DFT results

We ran HSE06 on LiMoOsIn (space group F-43m) (remark: without LO-TO splitting) and found that its maximum zone-center phonon frequency (no LO-TO splitting) is 426 cm^-1.
We ran GGA-PBEsol on Cs3Ag2Cl2Br3 (space group I4/mmm) (uniaxial strain ε = -2% along [110]) (remark: without LO-TO splitting) and found that its maximum zone-center phonon frequency (no LO-TO splitting) is 208 cm^-1.
We ran r²SCAN on UNiGa5 (space group P4/mmm) (remark: not the ground state; doubtful; without LO-TO splitting) and found that its maximum zone-center phonon frequency (no LO-TO splitting) is 232 cm^-1.
When Sr2PtScO6 (space group C2/m) is calculated with r²SCAN (remark: has imaginary modes; without LO-TO splitting), the maximum zone-center phonon frequency (no LO-TO splitting) is 779 cm^-1.
We ran r2SCAN+U on CaCr2F10 (space group C2) (remark: has imaginary modes; without LO-TO splitting) and found that its maximum zone-center phonon frequency (no LO-TO splitting) is 729 cm^-1.
We ran PET-OMat-S (machine-learned potential) on NiGe2 (space group C2/m) (remark: without LO-TO splitting) and found that its maximum zone-center phonon frequency (no LO-TO splitting) is 258 cm^-1.
We ran r²SCAN on BaPdAu2 (space group R-3m) (remark: without LO-TO splitting) and found that its maximum zone-center phonon frequency (no LO-TO splitting) is 167 cm^-1.
We ran MACE-MPA-0 (machine-learned potential) on RbKAuAs (space group P21/m) (remark: without LO-TO splitting) and found that its maximum zone-center phonon frequency (no LO-TO splitting) is 201 cm^-1.
We ran GGA-PBEsol on Heusler TaCo2Al (biaxial ε∥ = -0.75%, (001) plane) (remark: without LO-TO splitting) and found that its maximum zone-center phonon frequency (no LO-TO splitting) is 330 cm^-1.
We ran GGA-PBEsol on CoPtCu3Al3 (space group P4mm) (remark: without LO-TO splitting) and found that its maximum zone-center phonon frequency (no LO-TO splitting) is 382 cm^-1.
When CsAlMo2O8 (space group P-3m1) is calculated with r²SCAN (remark: has imaginary modes; without LO-TO splitting), the maximum zone-center phonon frequency (no LO-TO splitting) is 1015 cm^-1.
We ran r2SCAN+U on Mg6VO8 (space group Fm-3m) (remark: has imaginary modes; without LO-TO splitting) and found that its maximum zone-center phonon frequency (no LO-TO splitting) is 660 cm^-1.
When Cd3Zn2STe4 (space group Cm) (biaxial ε∥ = -2.4%, (010) plane) is calculated with HSE06 (remark: without LO-TO splitting), the maximum zone-center phonon frequency (no LO-TO splitting) is 296 cm^-1.
We ran MACE-MPA-0 (machine-learned potential) on Hf2CrZn (space group P4/mmm) (remark: without LO-TO splitting) and found that its maximum zone-center phonon frequency (no LO-TO splitting) is 192 cm^-1.
We ran PET-OMAD-S (machine-learned potential) on MgZn3S2Se2 (space group P3m1) (remark: without LO-TO splitting) and found that its maximum zone-center phonon frequency (no LO-TO splitting) is 350 cm^-1.
We ran optB88-vdW on TaRuFeAl (space group F-43m) (remark: without LO-TO splitting) and found that its maximum zone-center phonon frequency (no LO-TO splitting) is 305 cm^-1.
When Ti2Se (space group P63/mmc) is calculated with HSE06 (remark: without LO-TO splitting), the maximum zone-center phonon frequency (no LO-TO splitting) is 348 cm^-1.
When W3Te4 (space group P63/m) (+3% uniaxial strain along [1-100], other dimensions held) is calculated with r²SCAN (remark: without LO-TO splitting), the maximum zone-center phonon frequency (no LO-TO splitting) is 210 cm^-1.
When Ca4PbO5 (space group I4) (at the lattice parameters of Sr4PbO5) is calculated with HSE06 (remark: without LO-TO splitting), the maximum zone-center phonon frequency (no LO-TO splitting) is 362 cm^-1.
When TiRuAl2 (space group F-43m) (P = 4 GPa) is calculated with HSE06 (remark: without LO-TO splitting), the maximum zone-center phonon frequency (no LO-TO splitting) is 401 cm^-1.
When rock-salt CaTe is calculated with r2SCAN+rVV10 (remark: without LO-TO splitting), the maximum zone-center phonon frequency (no LO-TO splitting) is 163 cm^-1.
When CuScAs2O7 (space group C2) is calculated with r²SCAN (remark: without LO-TO splitting), the maximum zone-center phonon frequency (no LO-TO splitting) is 930 cm^-1.
When NbTaSi2C4 (space group P3m1) is calculated with r²SCAN (remark: without LO-TO splitting), the maximum zone-center phonon frequency (no LO-TO splitting) is 723 cm^-1.
When TlTaF6 (space group R-3m) is calculated with rVV10 (remark: without LO-TO splitting), the maximum zone-center phonon frequency (no LO-TO splitting) is 656 cm^-1.
We ran MACE-MPA-0 (machine-learned potential) on LaZn2Ge2 (space group P-3m1) (remark: without LO-TO splitting) and found that its maximum zone-center phonon frequency (no LO-TO splitting) is 155 cm^-1.
When CuRhAsO6 (space group P-31c) is calculated with r²SCAN (remark: without LO-TO splitting), the maximum zone-center phonon frequency (no LO-TO splitting) is 665 cm^-1.
Measurements on Pb0.5Sn0.5Te (alloy, cubic rocksalt, Fm-3m) find a highest zone-centre phonon of 29.04 cm⁻¹ (5 K, inelastic neutron scattering). We ran r2SCAN+rVV10 on PbSnTe2 (space group P4/mmm) (remark: has imaginary modes; without LO-TO splitting) and found that its maximum zone-center phonon frequency (no LO-TO splitting) is 83 cm^-1.
We ran r²SCAN on Ir6Sn5B2 (space group P-62m) (remark: without LO-TO splitting) and found that its maximum zone-center phonon frequency (no LO-TO splitting) is 659 cm^-1.
When Cu7Te (space group Fm-3m) is calculated with GGA-PBEsol (remark: without LO-TO splitting), the maximum zone-center phonon frequency (no LO-TO splitting) is 236 cm^-1.
In the lab, Cu3PS4 (Pmn21) shows a highest zone-centre phonon of 539 cm⁻¹ (298 K, A' mode, IR and Raman). When Cu3PS4 (space group P-43m) is calculated with r²SCAN (remark: without LO-TO splitting), the maximum zone-center phonon frequency (no LO-TO splitting) is 435 cm^-1.
We ran Hartree-Fock+SOC on CdHgZn2S4 (space group P-42m) (remark: without LO-TO splitting) and found that its maximum zone-center phonon frequency (no LO-TO splitting) is 313 cm^-1.
When La4Se5S (space group Pm) is calculated with PET-MAD-S 1.6 (machine-learned potential) (remark: without LO-TO splitting), the maximum zone-center phonon frequency (no LO-TO splitting) is 267 cm^-1.